Computed values

Within PET-OMAD-S (machine-learned potential), WSiC2 in R3m (remark: without LO-TO splitting) is found to have a highest Γ-point phonon frequency of 771 cm⁻¹. Within r²SCAN, CsVTeO6 in Ima2 (remark: without LO-TO splitting) is found to have a highest Γ-point phonon frequency of 1000 cm⁻¹. Within GGA-PBEsol, A15 V$_{3}$Si in Pm-3n, #223 (remark: without LO-TO splitting) is found to have a highest Γ-point phonon frequency of 353 cm⁻¹. Within PET-OMAD-S (machine-learned potential), Ti$_{3}$BPb in Pm-3m, #221 (remark: without LO-TO splitting) is found to have a highest Γ-point phonon frequency of 665 cm⁻¹. M'-YTaO4 in P2/c was studied in GGA-PBEsol (remark: without LO-TO splitting), where its highest Γ-point phonon frequency equals 803 cm⁻¹. Experiment gives it a highest zone-centre phonon of 818 cm⁻¹ (M' (modified monoclinic), powder, Raman-active modes only, Raman spectroscopy). YNi$_{3}$ in Pm-3m, #221 was studied in GGA-PBEsol (remark: without LO-TO splitting), where its highest Γ-point phonon frequency equals 242 cm⁻¹. L11 PtCu was studied in PET-MAD-S 1.6 (machine-learned potential) (remark: without LO-TO splitting), where its highest Γ-point phonon frequency equals 244 cm⁻¹. Within MEAM (force field), hcp Ti (at 15 GPa) (remark: without LO-TO splitting) is found to have a highest Γ-point phonon frequency of 311 cm⁻¹. PbZnS$_{2}$ in P-4m2, #115 was studied in BLYP (remark: without LO-TO splitting), where its highest Γ-point phonon frequency equals 256 cm⁻¹. Within r²SCAN, Ag$_{3}$In(CN)$_{6}$ in P-31m, #162 (remark: without LO-TO splitting) is found to have a highest Γ-point phonon frequency of 2256 cm⁻¹. Mg$_{2}$Sb in Fm-3m, #225 was studied in r²SCAN (remark: without LO-TO splitting), where its highest Γ-point phonon frequency equals 183 cm⁻¹. GaAl$_{2}$NP$_{2}$ in P3m1, #156 was studied in PET-OMat-S+D3(BJ) (machine-learned potential) (remark: without LO-TO splitting), where its highest Γ-point phonon frequency equals 574 cm⁻¹. AuCuSn$_{2}$ in P-3m1, #164 was studied in GGA-PBEsol (remark: without LO-TO splitting), where its highest Γ-point phonon frequency equals 212 cm⁻¹. Within LDA, AgAl in I4$_{1}$/amd, #141 (remark: without LO-TO splitting) is found to have a highest Γ-point phonon frequency of 274 cm⁻¹. Within r2SCAN+rVV10, SiO$_{2}$ in I4/m, #87 (remark: without LO-TO splitting) is found to have a highest Γ-point phonon frequency of 1247 cm⁻¹. In the lab, SiO2 (P42/mnm) shows a highest zone-centre phonon of 966.2 cm⁻¹ (Raman). NiCuAl$_{2}$ in P-6m2, #187 was studied in LDA (remark: without LO-TO splitting), where its highest Γ-point phonon frequency equals 360 cm⁻¹. Within PET-OMAD-S (machine-learned potential), rock-salt PbTe (remark: without LO-TO splitting) is found to have a highest Γ-point phonon frequency of 43 cm⁻¹. When PbTe (Fm-3m) is measured, the highest zone-centre phonon is 18 cm⁻¹ (rock salt, 5 K, optical spectroscopy). Y3PbC in Pm-3m was studied in PET-OMAD-S (machine-learned potential) (remark: without LO-TO splitting), where its highest Γ-point phonon frequency equals 389 cm⁻¹. NaSbF$_{6}$ in Fm-3m, #225 (-1.5% uniaxial strain along [111]) was studied in GGA-PBEsol (remark: without LO-TO splitting), where its highest Γ-point phonon frequency equals 628 cm⁻¹. tellurite (TeO$_{2}$) was studied in r2SCAN+D4 (remark: without LO-TO splitting), where its highest Γ-point phonon frequency equals 758 cm⁻¹. Measurements on TeO2 (alpha-TeO2 tetragonal, P41212) find a highest zone-centre phonon of 784 cm⁻¹ (single crystal, polarized Raman). Within GGA-PBEsol, B2 PdCu in Pm-3m (+2% uniaxial strain along [110], other dimensions held) (remark: without LO-TO splitting) is found to have a highest Γ-point phonon frequency of 224 cm⁻¹. Within r²SCAN, HfZr$_{3}$N$_{4}$ in P-6m2, #187 (remark: without LO-TO splitting) is found to have a highest Γ-point phonon frequency of 635 cm⁻¹. Within r²SCAN, CaAl$_{2}$O$_{4}$ in C2, #5 (remark: without LO-TO splitting) is found to have a highest Γ-point phonon frequency of 913 cm⁻¹. Pd$_{3}$P$_{2}$Se$_{6}$S$_{2}$ in P-3m1, #164 was studied in r2SCAN+rVV10 (remark: without LO-TO splitting), where its highest Γ-point phonon frequency equals 699 cm⁻¹.